crystal, symmetry, system, method, volume [Å³/atom], experiment
trigonal InGa7Se5S3, P3m1, (0001) plane strained biaxially by -3%, r2SCAN+D3(BJ), 23, -
AlBN2, P-4m2, -1.5% uniaxial strain along [100], PBEsol, 8, -
K3GaAl8, I-4m2, -, r²SCAN, 25, -
triclinic SrCaBiAmO6, P-1, -, r²SCAN, 15, -
Pb4Si3C, P3m1, -, HSE06, 27, -
trigonal Zr2TiTe6, P-3m1, -, HSE06+D3(BJ), 27, -
hexagonal manganese diboride, P6/mmm, NM calculation, r²SCAN, 7, MnB2 (P6/mmm): volume 7.93 Å³/atom (diffraction)
orthorhombic Pd4Zn, Fdd2, -, r²SCAN, 15, -
rhombohedral Ba2PtCu, R3m, -, optB86b-vdW, 35, -
Sr2LaTaO6, C2/m, -3% biaxial strain in the (001) plane, HSE06, 15, -
rhombohedral Cd2Zn3S2Se3, R3m, (11-20) plane strained biaxially by +2%, r²SCAN, 24, -
RbNdSi(CN2)4, I-4, -, r²SCAN, 16, -